Simulation summary

Task: estimate the DFT-PBE result for Mg2ScO2(BO3) (P2/m).
Answer: net magnetization 0.00 μB/atom

Task: estimate the r2SCAN+U+rVV10 result for Mn2CrI6 (Pnnm).
Answer: mean atomic volume 33.7 A^3/atom

Task: estimate the PET-OMAD-S (machine-learned potential) result for Cu6SnSb (Pmm2) (uniaxial [001] strain of +3%).
Answer: mean atomic volume 14.2 A^3/atom

Q: What does r2SCAN give for WS2, doped with 10^20.6 cm⁻³ Nb, grown at 1100 °C with anion share 0.75 and 10^−3.5 bar of hydrogen, annealed at 425 °C (remark: hydrogen from H2 or its compound with the anion, whichever gives it the lower chemical potential; in holes, at the solubility limit)?
A: The common logarithm of the doping limit per cubic centimetre is 20.84.

Task: estimate the Pollmann-Büttner model on r2SCAN+rVV10, with the ions' screening result for RbKNa2Br4 (R-3m).
Answer: binding energy of the direct exciton including lattice screening 0.4237 eV and radius of the direct exciton with lattice screening 4.7 Å

Task: estimate the DFT-PBE result for KLi2AuO2 (I4mm) (uniaxial [110] strain of +1%).
Answer: mean atomic volume 15.0 A^3/atom

Q: What does DFT-PBEsol give for cubic antiperovskite Ca3NSb (uniaxial [001] strain of +1.6%)?
A: The ρ_calc is 3.795 g cm⁻³, the mean NN distance is 2.603 Å, the shortest Ca nearest-neighbour distance is 2.396 Å, the largest Ca–ligand distance in the first coordination shell is 2.440 Å and the average lateral strain is -0.255 %.

Task: estimate the r2SCAN+rVV10 result for ordered K0.5Na0.5Bi (P4/mmm).
Answer: minimum plasma energy over polarizations 1.97 eV, flat-surface absorptance averaged over the solar spectrum 29 %, quasi-static Q_LSPR (−ε1/ε2) at 555 nm 7.27, R(555 nm) 71 % and polarised reflectance contrast ΔR at 555 nm 75 points

Task: estimate the DFT (r2SCAN) result for antiperovskite La3InN (Pm-3m).
Answer: mean atomic volume 27.1 A^3/atom
Experimentally, it has a volume of 26.96 Å³/atom (diffraction).

Q: What does r2SCAN+D3(BJ) give for a two-dimensional (2D) nanosheet of NbSeSBr2 (C2/m) (thickness of 2 layers)?
A: The energy of cleavage is 0.28 J/m^2.

Task: estimate the DFT (r2SCAN) result for OsZn5 (P63/mmc).
Answer: shear modulus 40 GPa and Young's modulus (Y) 108 GPa

Q: What does DFT (r2SCAN) give for hexagonal close-packed titanium (-1.2% isotropic strain within the (0001) plane)?
A: The electron-phonon resistivity at 300 K is 43.1 μΩ·cm.
When unstrained Ti (α hcp, P63/mmc) is measured, the resistivity is 42 μΩ cm.

Q: What does hybrid DFT (HSE06) give for BS2 (boron disulfide) (Cm)?
A: The computed E_gap is 3.29 eV.

Task: estimate the HSE06+D3 result for LiMnP (P42/mmc).
Answer: mean atomic volume 15.7 A^3/atom

Q: What does r2SCAN+rVV10 give for PbCu2S2 (P-3m1)?
A: The ρ_calc is 7.18 g cm⁻³, the ΔE vs. competing phases is 53 meV per atom and the energy of cohesion is 3.85 eV/atom.

Task: estimate the DFT (LDA) result for HfTaC (R3m).
Answer: mean atomic volume 14.4 A^3/atom